CaCd2S3 (C2/m)
functional: PET-OMat-S (machine-learned potential)
atomic volume: 22 A^3/atom

Co (P63/mmc), boron hopping between interstitial positions, hcp
functional: DFT (r2SCAN)
remark: In r2SCAN this host's supercell distorts by itself, as its close-packed layers shift by about 0.02 Å into pairs, which gains about 0.3 eV
ΔE_m for migration in the (0 0 1) plane: 0.89 eV
activation barrier for 3D migration (upper bound): 1.36 eV

MnNi3 (I4/mmm)
functional: DFT (r2SCAN)
remark: metallic, and in good metals electrons carry most of the heat
PBEsol Wiedemann-Franz electronic thermal conductivity κ_el at 300 K: 73 W/(m·K)
Pugh ratio (K/G): 1.96
speed of sound (longitudinal): 6.10 km s⁻¹
transverse speed of sound: 3.36 km s⁻¹
average elastic wave velocity v_m: 3.74 km s⁻¹
Debye temperature θ_D: 498 K
lower limit of lattice thermal conductivity: 1.4 W/(m·K)

LaSc2NO2 (P-3m1)
functional: DFT (r2SCAN)
average DOS within approximately ±0.2 eV of the Fermi level: 0.183 states/eV per atom
isotropically averaged Drude plasma energy: 3.769 eV
ab-plane unscreened plasma frequency: 4.142 eV
ħω_p,c: 2.882 eV
bulk resistivity × MFP, directional mean: 23.26 10⁻¹⁶ Ω m²
ρλ figure of merit for basal-plane transport: 20.26 10⁻¹⁶ Ω m²

melt-quenched amorphous HfSiON (33.8 at.% Hf, 4.6 at.% Si, 30.8 at.% O and 30.8 at.% N)
functional: r2SCAN+rVV10
remark: a learned potential made the glass; this method failed its lab check; its conductivities tend to be low
Allen-Feldman thermal conductivity at 100 K: 0.386 W/(m·K)
Allen-Feldman thermal conductivity at 150 K: 0.525 W/(m·K)
Allen-Feldman thermal conductivity at 200 K: 0.636 W/(m·K)
Allen-Feldman thermal conductivity at 250 K: 0.720 W/(m·K)
Allen-Feldman thermal conductivity at 400 K: 0.861 W/(m·K)
Allen-Feldman thermal conductivity at 500 K: 0.906 W/(m·K)

K2TiO3 (Cmcm), mobile electrons
functional: HSE06 with spin–orbit coupling
maximum power factor per unit relaxation time (PF/τ) for Seebeck magnitudes ≥ 100 μV/K at 300 K: 7.5 ×10¹⁰ W/(m K² s)

K2TlTiBr6 (P-1)
functional: r2SCAN+U+rVV10 shifted to the HSE06 gap
refractive index at 19° from [001] at a wavelength of 589 nm: 1.93
real part of the refractive index at 589 nm with the electric field 41° off the a axis: 1.96
n(589 nm) at 46° from the b axis: 1.97

GaZr2Te4 (C2/m)
functional: r2SCAN+rVV10
occupied Te 5s band centre relative to E_F: -11.56 eV
electron occupation of the 5p subshell per tellurium atom: 4.4
occupied Te 5p band centre relative to E_F: -3.14 eV

TaSi (Immm)
functional: DFT (r2SCAN)
elastic modulus c44: 191 GPa
elastic modulus c55: 97.6 GPa
elastic modulus c66: 83.9 GPa

Ni4CuAl (P-1)
functional: DFT (r2SCAN)
V_zz(Cu): 1.79 ×10²¹ V/m²
EFG asymmetry parameter η at the Cu site: 0.53
absolute value of the nuclear quadrupole coupling constant of copper: 9.52 MHz
highest zero-field quadrupole resonance frequency of the Cu nuclei: 4.98 MHz
V_zz(Al): -0.76 ×10²¹ V/m²
EFG asymmetry parameter η at the Al site: 0.34

L12 YPd3 (Pm-3m)
functional: vdW-DF3-opt2
atomic volume: 17 A^3/atom
experiment: volume 16.74 Å³/atom (diffraction)

Cu(IO3)2 (P21)
functional: DFT (r2SCAN)
antiferromagnetic ordering temperature: 8.6 K
mean-field transition temperature T_MF: 12 K
Curie-Weiss temperature θ_CW: 1.8 K
magnon band width: 11 meV
speed of the fastest magnons: 2.8 km s⁻¹
min. magnon speed: 1.4 km s⁻¹
experiment: Néel temperature 8 K (by magnetic susceptibility, on a powder), Curie-Weiss temperature -2.5 K (fitted from 8 to 300 K, by magnetic susceptibility, on a powder)

Ba3(VO)2(PO4)4 (P-1)
functional: DFT (r2SCAN)
compression modulus: 58 GPa

Pbam Y4C5 (100)/F-43m ZnSe (110) stack
functional: r2SCAN+rVV10 with HSE06 band edges
remark: this method failed a lab check: a barrier's change between two metals on one substrate
Schottky barrier to the conduction band: 0.77 eV
Schottky barrier to the valence band: 1.57 eV

Ca2PbHfO6 (P21/c)
functional: DFT (r2SCAN)
atomic volume: 13 A^3/atom

Ir3Ge (Pm-3m), on the lattice of Ni3Ge
functional: DFT-PBEsol
elastic stiffness coefficient c44: 443.7 GPa
Poisson's ratio from the Hill-averaged bulk and shear moduli: 0.354
v_L (polycrystal): 7.457 km s⁻¹
v_t (polycrystal): 3.548 km s⁻¹
Debye temperature derived from elastic moduli: 534.9 K

InGa2Ge (R-3m)
functional: DFT (r2SCAN)
average volume of indium atoms by Bader partitioning: 25.3 Å3
average volume of gallium atoms by Bader partitioning: 19.4 Å3
average volume of germanium atoms by Bader partitioning: 21.7 Å3

RbTlAu2Se2 (Amm2)
functional: r2SCAN+rVV10
E_above_hull: 22 meV per atom
E_coh: 3.23 eV atom⁻¹
crystallographic density D_x: 7.84 g/cm3
energy of formation including the spin-orbit interaction: -0.494 eV atom⁻¹

P63mc ZnO (10-10)/P21/c TaON (100) junction
functional: r2SCAN+rVV10 with HSE06 band edges
ΔE_v (ZnO relative to TaON): 0.468 eV
ΔE_c (ZnO relative to TaON): -0.0878 eV

C10H16N2O4 (P21)
functional: r2SCAN+rVV10
elastic modulus c44: 4.7 GPa
elastic modulus c55: 3.4 GPa
elastic modulus c66: 5.5 GPa
elastic modulus c15: 2.1 GPa
elastic modulus c25: -0.7 GPa
elastic modulus c35: 0.4 GPa

double perovskite Ba2HoSbO6, p-type transport
functional: hybrid DFT (HSE06)
(S²σ/τ)_max at T = 300 K: 34 ×10¹⁰ W/(m K² s)
(S²σ/τ)_max at T = 600 K: 59 ×10¹⁰ W/(m K² s)
(S²σ/τ)_max at T = 900 K: 71 ×10¹⁰ W/(m K² s)

(C2H6)(CH4)(HCl)2(PBrF2) (P-1), (100)-oriented surface
functional: r2SCAN+rVV10
surface energy σ: 0.1 J m-2

BaPd4B (Pnma), (011)-oriented surface, BaPd-terminated, with PdB beneath
functional: DFT (r2SCAN)
work function: 2.5 eV

Al2Se3 (Cc), (010) surface, ending in AlSe3 over Al, from the bulk band edges
functional: hybrid DFT (HSE06)
conduction band minimum below the vacuum level: 4.0 eV